DFT results

Compound & Symmetry & Functional & Result & experiment \\
\hline
A-site-ordered BaLaMn2O6 & - & r²SCAN & site moments (Mn) 3.00 μB & - \\
YbCoC2 & Amm2 & r²SCAN & site moments (Yb) 0.45 μB; site moments (Co) 0.50 μB & ordered moment 1.32 μB (for Yb, the amplitude of a sine-wave modulation, at 1.3 K, by neutron diffraction, on a powder) \\
Mn2PaTaO8 & Imm2, orthorhombic & r2SCAN+U & site moments (Pa) 0.05 μB; site moments (Ta) 0.04 μB & - \\
YFeCrO5 & P21/c, monoclinic & r2SCAN+U & site moments (Fe) 3.82 μB; site moments (Cr) -1.62 μB & - \\
CuZnNiF6 & P42nm, tetragonal & r2SCAN+U & site moments (Cu) -0.79 μB; site moments (Ni) 1.73 μB & - \\
Ce2PBr2 & P-3m1, trigonal & r2SCAN+rVV10 & site moments (Ce) 1.01 μB & - \\
RbFeUS3 & Cmcm, orthorhombic & r²SCAN & site moments (Fe) 2.93 μB; site moments (U) -2.05 μB & - \\
CoNi2 & C2/m, monoclinic & r²SCAN & site moments (Co) 2.01 μB & - \\